Computed values

| Compound | Symmetry | Case | Functional | Remark | Result | measured |
|---|---|---|---|---|---|---|
| Er4Na5Si4O16F | I-4, No. 82 | - | r2SCAN meta-GGA | - | Miller δ 0.010 pm/V | - |
| RhHg7Cu16Si8Te24S8 | Cm, No. 8 | - | r²SCAN+rVV10 | - | compression modulus 61 GPa | - |
| NbBaO2N | P3_1, No. 144 | - | r²SCANh | - | calculated band gap Eg 2.9 eV | NbBaO2N (alloy, Pm-3m): band gap = 1.7 eV |
| PtFeSr2O6 | P2_1/c, No. 14 | at 300 K | r²SCAN+U | - | median mean free path (MFP) of heat-conducting phonons 15 nm; κ-weighted median phonon speed 2.7 km s⁻¹; median τph (heat carriers) 4.9 ps | - |
| RuNiLa | Imma, No. 74 | - | r2SCAN meta-GGA | - | bare Drude plasma energy 3.69 eV; lowest principal unscreened plasma frequency 2.39 eV; lowest plasmon energy ħω_pl 11.00 eV; plasmonic figure of merit −ε′/ε″ at 633 nm 0.03; solar-weighted absorptance of an optically thick sample 39 %; visible light transmission (VLT) through a 10 nm film 18 % | - |
| Lu0.75Sc0.25VO4 | I4_1/amd, No. 141 | random mixed crystal | r2SCAN meta-GGA | - | E_mix 2.8 meV/atom; solid-solution interaction parameter W 0.091 eV per shared site; crystallographic density Dx 5.70 g/cm3; V/V_Vegard − 1 0.1 % | - |
| Pt2Sn3S10 | C2/m, No. 12 | two-dimensional (2D) nanosheet, 1 layer | HSE06+D3(BJ) | doubtful | electron effective mass m* 0.59 m₀ | - |
| AgMgLiSi | F-43m, No. 216 | (110) facet | r²SCAN+rVV10 | - | work function Φ 3.5 eV | - |
| V2Sc2MgO8 | C2, No. 5 | - | r²SCAN+U | - | effective density of states in the valence band at room temperature 2.9e+20 per cm³; energy separation to the next valence band of the same spin 0.20 eV; absolute VBM↑–VBM↓ separation 1.89 eV | - |
| CuZn2MnSe4 | I-42m | - | r2SCAN meta-GGA | - | average frequency weighted by the Cu partial VDOS 132 cm⁻¹; average frequency weighted by the Zn partial VDOS 142 cm⁻¹; average frequency weighted by the Mn partial VDOS 174 cm⁻¹; average frequency weighted by the Se partial VDOS 151 cm⁻¹ | - |
| ZrMnBa2S6 | P2_1/c, No. 14 | - | r2SCAN meta-GGA | - | relative change in magnetic moment per unit volumetric strain, (dM/M)/(dV/V) 1.27; B 66.8 GPa | - |
| zircon-type yttrium arsenate | - | - | r2SCAN meta-GGA | - | formation energy from the elements -2.6 eV atom⁻¹ | - |
| monoclinic ZrO2 | P21/c | Pb substituting for Zr, 1 in 8 | DD-RSH-CAM | - | calculated width of the largest electronic gap close to EF 4.822 eV; calculated ε(lowest unoccupied) − ε(highest occupied) 4.822 eV | undoped ZrO2 (P21/c): band gap = 5.5 eV |
| TiTaCu2 | P2/m | - | DFT (PBEsol) | - | lowest zone-center optical phonon frequency (negative if imaginary) 65.59 cm⁻¹ | - |
| cadmium orthogermanate | I-42m, No. 121 | - | OFR2 | - | direction-averaged hole mass mh (harmonic mean) 2.249 m₀ | - |
| BiCa3P | P4/mbm, No. 127 | - | r²SCAN+rVV10 | - | energy separation ΔE to the next valence band 0.00 eV | - |
| Fe2BaOS2 | Pmmn, No. 59 | - | r2SCAN meta-GGA | - | size of the S NMR quadrupolar coupling CQ 6.09 MHz; highest ν_NQR(S) 3.25 MHz | - |
| Fm-3m PbSe(111) on R-3m Bi2Se3(0001) | - | - | r²SCAN+rVV10 | - | work of separation 0.341 J m⁻²; shortest film–substrate distance 3.39 angstrom | - |
| HfCa6S8 | Fm-3m, No. 225 | - | DFT (PBEsol) | - | ν_VRH 0.227; longitudinal sound speed in the polycrystalline material 5.682 km s⁻¹; polycrystalline shear wave velocity 3.378 km s⁻¹; elastic-constant Debye temperature TD 390.1 K | - |
| Sc3Al2B2 | Cmmm | - | r2SCAN meta-GGA | - | DOS at EF 0.30 per eV per atom | - |
| FeHf6As2 | P-62m, No. 189 | - | r2SCAN meta-GGA | - | relative change in magnetic moment per unit volumetric strain, (dM/M)/(dV/V) 3.24; B 138 GPa | - |
| SnCaSeS | Pmm2, No. 25 | - | r²SCAN + spin-orbit coupling | The undoped crystal's own electrons and holes change the coefficient by 10 μV/K or more up to 10¹⁸ per cm³ at 300 K, up to 10¹⁹ at 600 K and up to 10¹⁹ at 900 K, and the second set's often at heavier doping and lower temperature too. Those values hang on the gap, and on giving electrons and holes the same relaxation time. r2SCAN usually makes a gap too narrow. HSE06 gives these bands a gap of 0.13 eV | a-axis Seebeck coefficient αa (undoped, T = 300 K) 6 uV/K; a-axis Seebeck coefficient αa (undoped, T = 600 K) -17 uV/K; a-axis Seebeck coefficient αa (undoped, T = 900 K) -39 uV/K; intrinsic Seebeck coefficient along the b axis at room temperature 106 uV/K; intrinsic Seebeck coefficient along the b axis at 600 K 147 uV/K; intrinsic Seebeck coefficient along the b axis at 900 K 158 uV/K | - |
| PtHfO4 | C2/m, No. 12 | - | MS-PBEl | - | direction-averaged hole mass mh (harmonic mean) 1.689 m₀ | - |
| K2RbAgOI2 | I4mm, No. 107 | - | N12 | - | calculated band gap Eg 1.9 eV | - |
| C3H2K2O5 | P2_1/c, No. 14 | - | r²SCAN+rVV10 shifted to the HSE06 gap | - | direct absorption edge (α = 1 μm⁻¹) 6.69 eV; calculated energy difference ΔE (absorption onset minus band gap) 0.05 eV; direct absorption edge (α = 10 μm⁻¹) 7.20 eV; α_dir(589 nm) 0.00 per μm; ideal solar cell efficiency η (thickness L = 0.5 μm, direct absorption) 0.0 % | - |
| thallium bismuth telluride | R-3m, No. 166 | - | HSE06 hybrid DFT | without spin-orbit coupling | calculated band gap Eg 0.7 eV | - |
| tetragonal platinum monosulfide | - | conduction-band electrons | r²SCAN + spin-orbit coupling | The undoped crystal's own electrons and holes change the coefficient by 10 μV/K or more up to 10¹⁸ per cm³ at 600 K and up to 10¹⁹ at 900 K, and the second set's often at heavier doping and lower temperature too. Those values hang on the gap, and on giving electrons and holes the same relaxation time. r2SCAN usually makes a gap too narrow. HSE06 gives these bands a gap of 1.48 eV | thermopower at 900 K for a doping level of 1e+18 cm⁻³ -206 uV/K; thermopower at 900 K for a doping level of 1e+19 cm⁻³ -454 uV/K; thermopower at 900 K for a doping level of 1e+20 cm⁻³ -316 uV/K; thermopower at 900 K for a doping level of 1e+21 cm⁻³ -133 uV/K | - |
| In3Ni2La2 | C2/m, No. 12 | - | r2SCAN meta-GGA | - | volume-normalized absorption cross section of a small nanosphere in water (400–700 nm) 17 μm²/μm³; volume-normalized absorption cross section of a small nanosphere in water (700–1350 nm) 5.4 μm²/μm³ | - |
| Al4IrNiCo2 | Pmm2, No. 25 | - | MACE-MPA-0 (machine-learned potential) | - | formation energy from the elements -0.7 eV atom⁻¹ | - |
| Ni8O7 | P-3m1, No. 164 | - | r2SCAN meta-GGA | - | atomic volume 9 Å³/atom | - |
| Fe2Ti3W(PO4)6 | P1 | - | r²SCAN+U | - | 44 component of the elastic stiffness tensor in Voigt notation 47.7 GPa; 55 component of the elastic stiffness tensor in Voigt notation 54.3 GPa; 66 component of the elastic stiffness tensor in Voigt notation 43.9 GPa; 14 component of the elastic stiffness tensor in Voigt notation -1.1 GPa; 15 component of the elastic stiffness tensor in Voigt notation -7.3 GPa; 16 component of the elastic stiffness tensor in Voigt notation -2.1 GPa | - |
| NdKTe4 | P4/nbm, No. 125 | - | r²SCAN+rVV10 shifted to the HSE06 gap | 4f levels left out | calculated energy difference ΔE (absorption onset minus band gap) 1.10 eV; direct absorption edge (α = 10 μm⁻¹) 2.05 eV; α_dir(589 nm) 15 per μm; ideal solar cell efficiency η (thickness L = 0.5 μm, direct absorption) 7.8 % | - |